Computed values

Within hybrid DFT (HSE06), Ag1 Au1 Zr2 (Cmmm) (remark: doubtful: it relaxed to a cell whose proportions differ from the given one's by over 8%) is found to have a D(E) averaged from about 0.2 eV below to about 0.2 eV above EF of 0.755 states/eV per atom, a mean Fermi speed of 6.224 10⁵ m/s, an arithmetic mean of the Voigt and Reuss shear moduli of 42.19 GPa, a VRH Young's modulus of 113.4 GPa, a Poisson's ratio (Hill) of 0.344 and a vL (polycrystal) of 4.153 km s⁻¹.

Within AM05, C1 Ga1 N1 W1 (P3m1) (same cell size and shape as AlWCN) is found to have a D(E) averaged from about 0.2 eV below to about 0.2 eV above EF of 0.236 states/eV per atom and a mean Fermi speed of 4.570 10⁵ m/s.

InPSTe2 (Imm2) (at 0.5 GPa) was studied in hybrid DFT (HSE06) (remark: doubtful), where its D(E) averaged from about 0.2 eV below to about 0.2 eV above EF equals 0.222 states/eV per atom.

Ni2 Pd1 Sn4 (R-3m) was studied in WC, where its D(E) averaged from about 0.2 eV below to about 0.2 eV above EF equals 0.362 states/eV per atom.

Within DFT (r2SCAN), Cu1 In1 Sn1 (R-3m) is found to have a D(E) averaged from about 0.2 eV below to about 0.2 eV above EF of 0.354 states/eV per atom, a Drude plasma energy ħω_p averaged over directions of 7.334 eV, an in-plane Drude plasma frequency of 7.252 eV, a Drude plasma frequency for light polarized along c of 7.496 eV, an orientation-averaged ρλ product of 11.08 10⁻¹⁶ Ω m² and a product of resistivity and electron mean free path in the ab plane of 11.19 10⁻¹⁶ Ω m².

Within PBEsol+SOC, ordered PrAgZn0.5Hg0.5Ga2 (C222) is found to have a D(E) averaged from about 0.2 eV below to about 0.2 eV above EF of 1.797 states/eV per atom, a maximum local spin moment of 1.964 μB and a magnitude of the largest atomic orbital magnetic moment of 1.587 μB.

Nb1 Sb1 Ti1 (I4mm) was studied in vdW-DF3-opt2, where its D(E) averaged from about 0.2 eV below to about 0.2 eV above EF equals 0.630 states/eV per atom and its mean Fermi speed equals 3.610 10⁵ m/s.

Ni2 Si2 Zr1 (I4/mmm) ((001)-plane biaxial strain: +2%, cell clamped out of plane) was studied in TM, where its D(E) averaged from about 0.2 eV below to about 0.2 eV above EF equals 0.571 states/eV per atom, its E_strain equals 12.01 meV/atom and its mean biaxial stress (tension positive) equals 7.399 GPa.

Within LDA (VWN), B2 Cr1 (R-3m) (biaxial ε∥ = +2.4%, (10-10) plane) is found to have a D(E) averaged from about 0.2 eV below to about 0.2 eV above EF of 0.443 states/eV per atom.

Within HISS, Hf3 Rh4 V1 (I4/mmm) (same cell size and shape as Nb3VRh4) is found to have a D(E) averaged from about 0.2 eV below to about 0.2 eV above EF of 0.465 states/eV per atom and a spin polarisation near the Fermi level of -0.14 %.

La3 Pt4 Sc1 (P4/mmm) was studied in DFT-PBEsol (remark: doubtful), where its D(E) averaged from about 0.2 eV below to about 0.2 eV above EF equals 0.739 states/eV per atom.

Au2 Hf1 Mg1 (Fm-3m) was studied in AM05, where its D(E) averaged from about 0.2 eV below to about 0.2 eV above EF equals 0.484 states/eV per atom and its mean Fermi speed equals 6.614 10⁵ m/s.

TiCo4Al3 (I4/mmm) (at 3 GPa) was studied in DFT-PBEsol, where its D(E) averaged from about 0.2 eV below to about 0.2 eV above EF equals 0.653 states/eV per atom, its spin polarisation near the Fermi level equals 39.49 % and its maximum local spin moment equals 0.244 μB.

B1 Fe2 (I4/mcm) ((001)-plane biaxial strain: +2.4%, cell clamped out of plane) was studied in DFT-PBEsol, where its D(E) averaged from about 0.2 eV below to about 0.2 eV above EF equals 0.809 states/eV per atom, its spin polarisation near the Fermi level equals -15.62 %, its maximum local spin moment equals 1.853 μB, its E_MAE (easy axis > 0) equals -0.012 meV/atom, its volumetric magnetocrystalline anisotropy Kmc (positive for easy axis, negative for easy plane) equals -0.217 MJ/m³ and its orbital magnetic moment of the most magnetic element equals 0.045 μB. When unstrained B1 Fe2 (tetragonal CuAl2-type, I4/mcm) is measured, the ordered moment is 1.9 μB (for Fe). When unstrained B1 Fe2 (tetragonal, I4/mcm) is measured, the magnetic anisotropy constant is -0.43 MJ/m³ (293 K).

Within v2-sregTM, Sb1 Te6 Ti3 (R-3) (same cell size and shape as Ti3VTe6) is found to have a D(E) averaged from about 0.2 eV below to about 0.2 eV above EF of 0.715 states/eV per atom.

Within MS2, La2 Ni3 (Cmce) (+2% uniaxial deformation along [001]) is found to have a D(E) averaged from about 0.2 eV below to about 0.2 eV above EF of 0.795 states/eV per atom.

Within DFT (r2SCAN), Fe7RhNi2 (P3m1) is found to have a D(E) averaged from about 0.2 eV below to about 0.2 eV above EF of 1.018 states/eV per atom, a spin polarisation near the Fermi level of -60.09 % and a maximum local spin moment of 2.781 μB.

L12 PtPd3 (Pm-3m) (biaxial ε∥ = -3%, (001) plane) was studied in optB86b-vdW, where its D(E) averaged from about 0.2 eV below to about 0.2 eV above EF equals 1.845 states/eV per atom, its E_strain equals 18.09 meV/atom and its mean biaxial stress (tension positive) equals -6.793 GPa.

Al2 Co1 Cu1 Pt2 Ti2 (P-4m2) (under +1.5% shear between [001] and [100]) was studied in DFT (r2SCAN) (remark: not the ground state), where its D(E) averaged from about 0.2 eV below to about 0.2 eV above EF equals 0.274 states/eV per atom, its spin polarisation near the Fermi level equals 10.35 % and its maximum local spin moment equals 1.712 μB.

Ta2Hf2GeSi (P4mm) was studied in optPBE-vdW, where its D(E) averaged from about 0.2 eV below to about 0.2 eV above EF equals 0.656 states/eV per atom.

Within DFT-PBEsol, Ni2 Pt5 (I4/mmm) (+1% uniaxial deformation along [110]) is found to have a D(E) averaged from about 0.2 eV below to about 0.2 eV above EF of 1.728 states/eV per atom, a spin polarisation near the Fermi level of -14.16 %, a maximum local spin moment of 0.591 μB, an E_strain of 0.789 meV/atom and an applied uniaxial stress (σ > 0 for tension) of 1.846 GPa.

Within DFT (r2SCAN), Pt5 Sc1 Zn4 (P4/mmm) is found to have a D(E) averaged from about 0.2 eV below to about 0.2 eV above EF of 0.296 states/eV per atom.

a (100)-oriented Ag1 In1 Ti1 surface (C2/m) (7.1 Å thick film) was studied in HSE12, where its D(E) averaged from about 0.2 eV below to about 0.2 eV above EF equals 0.268 states/eV per atom and its maximum local spin moment equals 0.934 μB.

Within BEEF-vdW, Ga1 Ir1 La1 N1 (P4/nmm) (same cell size and shape as LaPtGaN) is found to have a D(E) averaged from about 0.2 eV below to about 0.2 eV above EF of 0.428 states/eV per atom.